Simulation summary

EuIn2S2Se2 (space group Cccm) by r2SCAN+U -> average spin moment per Eu atom including induced moments 6.98 μ_B
CuHfS4Sc (space group Imma), point defect Hf_Sc, in the growth environment that most promotes this defect by r2SCAN with HSE06 band edges (remark: further charges may be stable; Its formation energy is below zero at every Fermi level, so either the crystal takes up this defect in bulk, or a competing phase that would limit it isn't listed) -> defect formation energy ΔHD,q (q = +1, EF = EV) -1.10 eV, defect formation energy ΔHD,q (q = 0, EF = EV) -0.21 eV
IrSbZr (space group F-43m) by DFT (r2SCAN) -> static k value 21.1
Ba2InSbSe5 (space group Cmc21), point defect In_Sb, in the growth environment that most promotes this defect by r2SCAN+rVV10 with HSE06 band edges (remark: further charges may be stable; By its imaginary polar vibration the perfect crystal would distort at 0 K, and these numbers are for the undistorted form) -> defect formation energy ΔHD,q (q = 0, EF = EV) 0.25 eV, defect formation energy ΔHD,q (q = -1, EF = EV) 1.68 eV, defect formation energy ΔHD,q (q = -2, EF = EV) 2.97 eV
Au2K2P2Se6 (space group C2/m), n-type carriers by HSE06+SOC -> (S²σ/τ)_max at T = 300 K 5.8 ×10¹⁰ W/(m K² s), (S²σ/τ)_max at T = 600 K 17 ×10¹⁰ W/(m K² s), (S²σ/τ)_max at T = 900 K 31 ×10¹⁰ W/(m K² s)
IrPd2In4 (space group I4/mmm) by DFT (r2SCAN) -> magnitude of the In quadrupole coupling constant 299 MHz, maximum indium nuclear quadrupole resonance (NQR) frequency 48.3 MHz
CsAcMo2O7 (space group P4/mmm) by r2SCAN+U -> E_form -2.56 eV atom⁻¹
AuPtTi (space group P4/nmm) by PET-MAD-S 1.6 (machine-learned potential) -> cell volume per atom 16.3 Å3/atom
GeIn2N4Zn (space group I-42m), anion: N by DFT (r2SCAN) -> energy change on hydrolysis to give NH3 -0.94 eV per H₂O
O20RhRu4Sr10 (space group I4/m) by DFT (r2SCAN) -> mean net atomic charge of Sr from Bader analysis 1.60 e, mean net atomic charge of Rh from Bader analysis 1.45 e, mean net atomic charge of Ru from Bader analysis 1.88 e, mean net atomic charge of O from Bader analysis -1.25 e
Sr2MnGaO5 (space group Ima2) by r2SCAN+U -> per-axis rms displacement of Sr atoms from equilibrium at 298 K 0.079 Å, per-axis rms displacement of Mn atoms from equilibrium at 298 K 0.077 Å, per-axis rms displacement of Ga atoms from equilibrium at 298 K 0.071 Å, per-axis rms displacement of O atoms from equilibrium at 298 K 0.088 Å
C6H6N4 (space group P21/c) by r2SCAN+rVV10 shifted to the HSE06 gap -> n(589 nm) at 21° from c 1.52, refractive index nb at 589 nm 1.94, index of refraction at 42° to the a-axis for a wavelength of 589 nm 2.00
MgSe3Sr2 (space group Pnma) by r2SCAN+rVV10 -> electron effective mass along [010] 0.32 m₀, electron effective mass along a 0.50 m₀, c-axis electron effective mass 0.73 m₀
Y2GaS (space group Cmcm), (101) surface by r2SCAN+rVV10 -> surface energy σ 1.09 J/m^2
LiO (lithium peroxide) (space group P42/mnm) by hybrid DFT (HSE06) -> calculated energy gap 5.53 eV; vs measured: LiO (P63/mmc): optical gap = 3.0 eV (powder, 295 K, UV/Vis diffuse reflectance)
Ga4HfTi2 (space group Immm), P = 4 GPa by hybrid DFT (HSE06) -> near-Fermi-level density of states (DOS, window half-width ≈ 0.2 eV) 0.342 states/eV per atom
CoTa2 (space group I4/mcm) by PBEsol+SOC -> resistivity ρ at 300 K 52.0 uOhm cm
CuFSrTe (space group P4/nmm), point defect Tb_Sr by r2SCAN with HSE06 band edges -> number of unpaired non-4f electrons (q = +1) 0.00, number of unpaired non-4f electrons (q = 0) 1, number of unpaired non-4f electrons (q = -1) 0.00
C2InMn4Zn (space group P-6m2) by DFT (r2SCAN) (remark: metallic, and in good metals electrons carry most of the heat) -> bulk/shear modulus ratio 1.47, longitudinal sound velocity 6.08 km s⁻¹, shear wave velocity 3.63 km s⁻¹, vm 4.01 km s⁻¹, Debye temperature θD 519 K, minimum lattice thermal conductivity κ_min 1.4 W/m·K
Ag3LaP2S8 (space group C2/c), point defect N_S, on the 8f position with (x, y, z) = (0.14, 0.25, 0.31) by r2SCAN with HSE06 band edges -> N_unpaired (q = 0) 1, N_unpaired (q = -1) 0.00
Ru5V3 (space group Pbam) by DFT (r2SCAN) -> calculated energy gap 0.00 eV
Li2CaHfF8 (space group I-4) by DFT (r2SCAN) -> C16 11.8 GPa
CoO12P4 (space group P-1) by r2SCAN+U -> hull distance 76 meV per atom, ρ_calc 2.99 g/cc
GeSnV6 (space group Pm-3) by SevenNet-0 (machine-learned potential) -> minimum optical phonon frequency ω_min at the Γ point (imaginary modes negative) 105.3 cm-1